DFT-PBEsol gives the (10-17) facet of HfTi2Nb4Mo intermetallic (R-3m, #166) a work function φ of 3.75 eV.
r²SCAN+U gives LiNiPO4 (Cmcm) (at 600 K) a κ_lat (a axis) of 4.6 W/(m·K), a lattice thermal conductivity along the b axis of 4.5 W/(m·K) and a lattice thermal conductivity along the c axis of 4.9 W/(m·K).
DFT (r2SCAN) predicts that the (110) facet of Cr6O11 (chromium oxide) (P-1, #2) has a surface energy of 1.34 J m⁻².
DFT (r2SCAN) gives ruthenium diboride (Pmmn, #59) (remark: metallic, and in good metals electrons carry most of the heat) an electronic contribution to the thermal conductivity at 300 K (Wiedemann–Franz law) of 26 W/(m·K), a Pugh ratio (K/G) of 1.65, a P-wave velocity V_P of 8.43 km/s, a transverse wave speed c_T of 4.88 km/s, an average speed of sound of 5.42 km/s, a Debye temperature θ_D of 777 K and a minimal lattice thermal conductivity (k_min) of 2.3 W/(m·K). When it is measured, the Debye temperature is 720 K (orthorhombic layered, puckered boron honeycomb, calorimetric, low-temperature heat capacity).
r²SCAN with HSE06 band edges predicts that the point defect V(F) in YAlF6 (yttrium aluminum fluoride) (Fm-3m, #225) (under the most favorable growth conditions for the defect) has a ΔE_f(q = +1) with the Fermi energy at the VBM of -5.15 eV, a ΔE_f(q = 0) with the Fermi energy at the VBM of 1.93 eV, a ΔE_f(q = -1) with the Fermi energy at the VBM of 10.19 eV and a ΔE_f(q = -2) with the Fermi energy at the VBM of 20.40 eV.
r²SCAN+rVV10 predicts that La2AuTe (lanthanum gold telluride) (R-3m, #166) has a number of electrons in occupied 5s states per Te atom of 1.6, an occupied Te 5s band centre relative to E_F of -11.77 eV, a number of electrons in occupied 5p states per Te atom of 4.4 and an occupied Te 5p band centre relative to E_F of -3.44 eV.
DFT (r2SCAN) gives Ta5W4 intermetallic (I4/mmm, #139) a density of states at the Fermi level of 0.78 per eV per atom.
r²SCAN+rVV10 gives Cs2TlBiBr6 (cesium thallium bismuth bromide) (P21/c, #14) an average Bader volume of Cs of 40.2 Å^3, an average Bader volume of Tl of 30.9 Å^3, an average Bader volume of Bi of 21.8 Å^3 and an average Bader volume of Br of 42.2 Å^3.
DFT (r2SCAN) gives Pt8In2P (platinum indium phosphide) (P4/mmm, #123) a bulk resistivity times mean free path along the axis where the product is largest of 31.8 ×10⁻¹⁶ Ω m².
hybrid DFT (HSE06) gives GeSi3 (P-4m2) a computed E_g (direct) of 1.20 eV, a ρ of 3.14 g/cm³ and a ΔE vs. competing phases of 10 meV atom⁻¹.
r²SCAN with HSE06 band edges predicts that the point defect Nd(Zr) in Hf3ZrO8 (hafnium zirconium oxide) (P1, #1) has a ZPL (e⁻ capture at q = 0) of 4.92 eV, a reorganization energy for electron capture by the q = 0 defect of 1.30 eV, an average phonon energy for electron capture in charge state 0 of 68 meV, a Huang–Rhys factor (lower bound) for electron capture in the 0 charge state of 19.2, a configuration-coordinate crossing-point barrier for electron capture by the 0 charge state of 2.50 eV and an emission peak energy for radiative electron capture in charge state 0 of 3.61 eV.
DD-RSH-CAM+SOC predicts that Cd3HgZn3S7 (cadmium mercury zinc sulfide) (R3m, #160) has a computed minimum vertical band gap of 2.084 eV.
optB88-vdW gives the point defect V(Se)[0] (site 8 of 8) in Ta3WSe8 (tantalum tungsten selenide) (Cm, #8) (36-site supercell, all Δμ = 0 relative to the elemental phases) (remark: doubtful: it includes the strain energy of another functional's geometry) an E_form of 2.39 eV.
r²SCAN+U and HSE06 predicts that BiNi2BP2O10 (P21/m, #11) has a wavenumber of the highest-lying longitudinal polar phonon of 1192 cm^-1.
r²SCAN with HSE06 band edges predicts that CoSi in contact with Si(001), with Be segregated at the interface (remark: this method failed its lab check) has a Φ_Bn of 0.48 eV and a Φ_Bp of 0.64 eV.
DFT (r2SCAN) gives HfZn2In intermetallic (P4/mmm, #123) a bulk resistivity times mean free path along the axis where the product is largest of 17.1 ×10⁻¹⁶ Ω m².
r²SCAN+rVV10 predicts that K2HgZn2Se4 (potassium mercury zinc selenide) (C2/m, #12) has an E_f of -0.91 eV atom⁻¹.
DFT (r2SCAN) gives the (10-10) facet of trigonal V6C5 (terminated by V2C (out of V4C4) over V2C5) a work function φ of 3.42 eV.
r²SCAN with HSE06 band edges predicts that Lu5Si3 in contact with ZnO(000-1) (remark: this method failed its lab check) has a Φ_Bp of 2.71 eV.
DFT (r2SCAN) gives Fe3Ir intermetallic (P63/mmc, #194) a Fe–Fe nearest-neighbor distance of 2.58 Å and a d_NN(Fe–Ir) of 2.59 Å.
r²SCAN+rVV10 with HSE06 band edges predicts that the point defect F(Se) in Ga2TeSe4 (I4/m, #87) has a ZPL (e⁻ capture at q = 0) of 1.20 eV, a reorganization energy for electron capture by the q = 0 defect of 1.07 eV, an average phonon energy for electron capture in charge state 0 of 9 meV, a Huang–Rhys factor (lower bound) for electron capture in the 0 charge state of 116.9 and a configuration-coordinate crossing-point barrier for electron capture by the 0 charge state of 0.00 eV.
DFT (r2SCAN) predicts that Zn5Se3Te2 (R3m, #160) has a hole effective mass (harmonic mean over directions) of 0.265 m_e.
r²SCAN with HSE06 band edges predicts that the point defect Mn(In) in In6MoO12 (indium molybdenum oxide) (R-3, #148) (remark: further charges may be stable) has a number of unpaired electrons in the +3 charge state of 1, a number of unpaired electrons in the +2 charge state of 2, a number of unpaired electrons in the +1 charge state of 3 and a number of unpaired electrons in the 0 charge state of 4.
optB88-vdW predicts that Sr2SnRuO6 (C2/m) has a mean atomic volume of 13.2 Å^3/atom.
DFT (r2SCAN) predicts that YScNi intermetallic (P21/m, #11) has a plasma energy ħω_p of 2.17 eV, a root-mean-square Fermi velocity of 1.91 ×10⁵ m/s, a figure of merit ρ_0λ of 21.7 ×10⁻¹⁶ Ω m², a lowest plasma frequency ω_p of 1.61 eV, a maximum plasma frequency of 2.96 eV and a ρλ along the most favorable axis of 11.9 ×10⁻¹⁶ Ω m².
DFT-PBEsol gives Sr2CaMgPb2 (P21/c) (2 + 2 superlattice) a mean atomic volume of 32.2 Å^3/atom.
DFT (r2SCAN) predicts that Ca8Pt3Au2 intermetallic (Cmmm, #65) has an energy width ΔE of the hyperbolic window of 0.00 eV and an average interband contribution to Im(ε) in the 800–2500 nm range of 36.
hybrid DFT (HSE06) predicts that SrNb2F11 (Ibam) has a computed spin-resolved band gap (one channel) of 7.11 eV.
DFT (r2SCAN) gives antiperovskite Co3AlC a magnetization M of 0.57 μ_B/atom.
r²SCAN+rVV10 gives Fm-3m NaCl(100) on P42/nmc ZrO2(100), fit 2 a work of separation of 0.630 J m⁻², a closest atomic contact across the interface of 2.21 Å and an interfacial dipole of -0.183 eV.
r²SCAN shifted to the HSE06 gap gives BiSc2SbO8 (Cmmm, #65) a static index of refraction (electronic only) of 2.09, an electronic part of the relative permittivity (ε_el) of 4.35, a n(589 nm) of 2.17, a long-wavelength Δn of 0.148, an optical anisotropy Δn (589 nm) of 0.166 and a direct absorption onset at α = 1 μm⁻¹ of 2.82 eV.
r²SCAN+rVV10 predicts that SnIn2Se4 (tin indium selenide) (R3m, #160) (R3m ordered phase, 10% dissimilar pairs) has a mean atomic volume of 25.8 Å^3/atom.